First-principles data

[r²SCAN] Ti3O (R-3m): net magnetization = 0.00 μB per atom
[PET-OMAD-S (machine-learned potential)] CsSn (Cmcm): formation energy = -0.25 eV atom⁻¹
[GGA-PBE] Ce1 Rh6 Si4 (P-6m2): formation energy = -0.99 eV atom⁻¹
[r2SCAN+rVV10] K4 O4 Te1 W1 (Cm): D_calc = 3.60 g/cm^3, energy relative to the most stable decomposition products = 50 meV atom⁻¹, cohesive energy of the solid = 4.58 eV atom⁻¹
[r²SCAN] ordered Na0.25Li0.75F (R-3m): volume per atom = 8.9 Å3/atom
[r²SCAN] F3 K3 P4 (P2/m), gap: HSE06, wavelength: 589, thickness: 500: calculated Kane energy EP of the lowest direct interband transition = 1.98 eV
[r2SCAN+rVV10 with independent particles and HSE06's gap, where absorption reaches 1 per μm] InSn2Cl5 (P21/c), gap: HSE06, wavelength: 589, thickness: 500: optical absorption edge taken at α = 1 μm⁻¹ = 3.47 eV
[GGA-PBEsol] NiPd (P4/nmm): formation energy = 0.04 eV atom⁻¹
[r²SCAN] Al1 Sc1 Se3 (R3c): D_calc = 4.56 g/cm^3, cohesive energy of the solid = 4.42 eV atom⁻¹
[GGA-PBEsol] Ca4 O3 S1 (Pm-3m): static k value = 104.3
[r²SCAN] Al4P3Sb (R3m): formation energy = -0.55 eV atom⁻¹
[HSE06+D3(BJ)] ordered Ga0.25Al0.75As (P-43m), lattice parameters set to InAl3As4 values: calculated Eg (direct) = 1.848 eV; vs experiment: unstrained Ga0.25Al0.75As (alloy, F-43m): smallest direct gap 2.42 eV (300 K, Schottky barrier photoresponse)
[GGA-PBEsol] rock salt tantalum carbide, at 7.5 GPa: volume per atom = 10.7 Å3/atom; vs experiment: TaC (Fm-3m) at ambient pressure: volume 11.04 Å³/atom (diffraction)
[HSE06+D3] Hf1 S1 Se2 (P2_1/m): formation energy = -1.30 eV atom⁻¹
[GGA-PBEsol] C1 N1 Ti4 (I-4m2), ε_[100] = +1%, uniaxial: volume per atom = 12.8 Å3/atom
[r²SCAN] (100)-oriented La1 Nb1 O8 Si2 surface (I-4m2), 3.4 Å thick film: surface electron affinity (EA) = 5.35 eV
[MACE-MPA-0 (machine-learned potential)] CaMg2 (P6/mmm): volume per atom = 29.2 Å3/atom; vs experiment: CaMg2 (P63/mmc): volume 28.62 Å³/atom (diffraction)
[r2SCAN+D4] Sc1 Se3 Y1 (Cmcm): D_calc = 5.25 g/cm^3, energy relative to the most stable decomposition products = 11 meV atom⁻¹
[rev-vdW-DF2] rhombohedral GeSe (R3m), sheet, 3 layers: cleavage energy Ecl = 0.90 J m-2
[r²SCAN] C1 Mo1 W1 (I-4m2): lowest ω_opt(Γ) (< 0 if imaginary) = 128.7 1/cm
[GGA-PBEsol] MgZn2O3 (I4/mmm), -1.5% uniaxial strain along [001]: elastic strain energy = 1.455 meV atom⁻¹
[GGA-PBE] Bi1 I1 Sr1 (P4/nmm), wavelength: 633, thickness: 10: b* value = 22, CIELAB chroma = 35, planar-surface αs = 45 %, light transmittance τv of a layer of thickness 10 nm under daylight illumination = 81 %, hyperbolic window width ΔE = 1.88 eV, polarization contrast in reflectance at 633 nm = 49 points
[phonons alone in PBEsol, at 300 K] KPdPb (P21/m): electron mean free path λ (300 K) = 6.5 nm
[r²SCAN] NaAlSi2O6 jadeite (remark: without LO-TO splitting): maximum zone-center phonon frequency (no LO-TO splitting) = 1084 1/cm